ordered Na0.2Li0.8F (R-3m) was studied in r²SCAN, at 300 K with vibrations, where its phonon-corrected volume V at room temperature from the r2SCAN meta-GGA equals 9.14 Å^3/atom.

Within r²SCAN+rVV10, at 300 K with vibrations, Cd4Mn5SbTe8 (I-4m2) is found to have a phonon-corrected volume V at room temperature from the r2SCAN meta-GGA of 32.54 Å^3/atom.

Within r²SCAN+rVV10, at 300 K with vibrations, stannite-type Cu2CdSiTe4 is found to have a phonon-corrected volume V at room temperature from the r2SCAN meta-GGA of 27.81 Å^3/atom.

Sc3Al5O12 (Ia-3d) was studied in r²SCAN, at 300 K with vibrations, where its phonon-corrected volume V at room temperature from the r2SCAN meta-GGA equals 10.06 Å^3/atom.

B2 TiFe was studied in r²SCAN, at 300 K with vibrations, where its phonon-corrected volume V at room temperature from the r2SCAN meta-GGA equals 12.77 Å^3/atom. Measurements on it find a volume of 13.18 Å³/atom (diffraction).